First-principles data

LaBO3 (Pnma) was studied in Boltzmann equation in the hybrid HSE06, where its off-diagonal share of the lattice thermal conductivity at room temperature in an HSE06 BTE calculation equals 10.68 %, its max-to-min anisotropy ratio of the phonon thermal conductivity at room temperature from HSE06 BTE calculations equals 1.03, its HSE06-BTE phonon thermal conductivity at room temperature, minimised over all directions equals 3.14 W m⁻¹ K⁻¹, its HSE06-BTE average phonon linewidth normalized by frequency at room temperature equals 3.01 % and its κ_l,avg (HSE06, T = 300 K) equals 3.17 W m⁻¹ K⁻¹.
Within a hybrid's calculation of manganese's light (HSE06 ΔSCF on r²SCAN+U's structure, scaled to measurement), grossite CaAl4O7 is found to have a Mn²⁺ photoluminescence (PL) energy of 2.263 eV.